DFT results

At the DFT (r2SCAN) level, SrBiO3 (R3) shows an electron effective mass of 3.70 m_e.
At the r2SCAN+rVV10 level, beta-copper(II) selenide shows a reflectance (450 nm) of 32 %, a reflectance (550 nm) of 39 %, a reflectance (633 nm) of 34 % and a reflectance (650 nm) of 33 %.
At the CHGNet 0.3.0 (machine-learned potential) level, TiO2 (Fd-3m) shows a volume of 12.6 Å³/atom. Measurements on TiO2 (P42/mnm) find a volume of 10.41 Å³/atom (diffraction).
According to DFT (r2SCAN), ThScZn2Ga2 (P-3m1) has a nearest neighbours (Zn–Ga) of 2.50 Å, a nearest neighbours (Sc–Zn) of 2.89 Å and a nearest neighbours (Th–Ga) of 3.21 Å.
At the DFT (r2SCAN) level, Zr8Al (I4/mmm) shows an electrons outside the atoms per formula unit of 0.05.
According to DFT (r2SCAN), the (101) face of Co2B (dicobalt boride) (I4/mcm) has a surface energy of 2.79 J/m2.
At the DFT (r2SCAN) level, Cu5Ga2Al (I4/mmm) shows a colour CIELAB (L*) of 85, a colour CIELAB (a*) of 0.00, a colour CIELAB (b*) of 3 and a colour CIELAB (C*) of 3.
According to r2SCAN with HSE06 band edges, the point defect Cu_i in witherite (barium carbonate) (Pnma) (under the most favorable growth conditions for the defect) (remark: further charges may be stable) has a formation energy with Fermi level at valence band top (charge 0) of 4.07 eV and a formation energy with Fermi level at valence band top (charge -1) of 8.50 eV.